Computed values

We ran MACE-MPA-0 (machine-learned potential) on zinc replacing indium in tetragonal In1 Mn1 Ti2 (P4/mmm) (substituted fraction x = 1/8) (remark: doubtful: it relaxed to a cell whose proportions differ from the given one's by over 8%) and found that its energy of substitution is -0.1 eV. We ran r2SCAN+rVV10 on hexagonal Br3 Tb1 (P6₃/mmc) and found that its formation enthalpy is -2.0 eV per atom. When monoclinic Ag1 Cr1 O8 S2 (C2/m) is calculated with r2SCAN+U, the C11 is 104 GPa, the C12 is 48.5 GPa, the C13 is 27.9 GPa, the C22 is 192 GPa, the C23 is 49.9 GPa and the C33 is 71.6 GPa. We ran r2SCAN meta-GGA on tetragonal K1 Na1 O5 Sm1 Ta1 (P4/nmm) and found that its avg. Bader vol. (K) is 19.9 Å³, its avg. Bader vol. (Na) is 8.0 Å³, its avg. Bader vol. (Sm) is 15.0 Å³, its avg. Bader vol. (Ta) is 10.4 Å³ and its avg. Bader vol. (O) is 16.0 Å³. When holes in orthorhombic Cu1 K2 Se4 Ta1 (Fddd) is calculated with r2SCAN + SOC, the thermopower S with 1e+18 carriers/cm³ at 600 K is 737 μV K⁻¹, the thermopower S with 1e+19 carriers/cm³ at 600 K is 539 μV K⁻¹, the thermopower S with 1e+20 carriers/cm³ at 600 K is 342 μV K⁻¹ and the thermopower S with 1e+21 carriers/cm³ at 600 K is 156 μV K⁻¹. We ran rVV10 on monoclinic Al1 F6 Pt1 (C2/m) (in the unit cell of PtInF₆) (remark: without LO-TO splitting) and found that its highest optical phonon frequency at Γ is 645 cm-1. We ran r2SCAN meta-GGA on tetragonal Be2 Ca1 N2 (I4/mcm) (300 K) and found that its lattice thermal conductivity κL of an individual 100 nm crystallite along the a axis is 16 W/mK, its lattice thermal conductivity κL of an individual 100 nm crystallite along the b axis is 16 W/mK and its lattice contribution to the thermal conductivity along c within one grain of size 100 nm is 6.6 W/mK. We ran r2SCAN meta-GGA on CoPtNi2Si4 (Pm) (+1% uniaxial strain along [100]) (remark: doubtful) and found that its strain energy per atom is 0.884 meV per atom. We ran r2SCAN meta-GGA on tetragonal Pb1 Pt5 Si1 (P4/mmm) and found that its cell volume per atom is 16 Å³/atom. We ran r2SCAN meta-GGA on RbK2LaF6 (R3) and found that its valence-band hole effective mass within the ab plane is 19 m₀ and its hole effective mass along [001] is 21 m₀. We ran TM on CsRbSn2O3 (C2) and found that its theoretical E_gap is 1.4 eV. When hexagonal BiPO4 (P3121) is calculated with r2SCAN meta-GGA, the largest component of the Pockels tensor is 7.13 pm/V, the maximum electro-optic figure of merit n³r is 42.7 pm/V and the maximum electro-optic figure of merit n³r/ε (ε along the field) is 2.00 pm/V. When orthorhombic Co1 La2 Ru2 (Immm) is calculated with r2SCAN meta-GGA, the C44 is 5.9 GPa, the C55 is 2.1 GPa and the C66 is 12.7 GPa. When BaSrBiSbO6 (R3) is calculated with HSE06 hybrid DFT, the theoretical minimum direct band gap is 4.04 eV and the theoretical density is 7.12 g/cm^3. When monoclinic O5 Ta1 V1 (P2₁/c) is calculated with r2SCAN+U+rVV10, the cell volume per atom is 16 Å³/atom. In the lab, O5 Ta1 V1 (Pnma) shows a volume of 16.19 Å³/atom (diffraction). When trigonal C2 N1 V6 (P3̄1m) is calculated with isotropic Eliashberg theory in r2SCAN, the r2SCAN-based critical temperature within the isotropic Migdal–Eliashberg formalism is 0.4 K.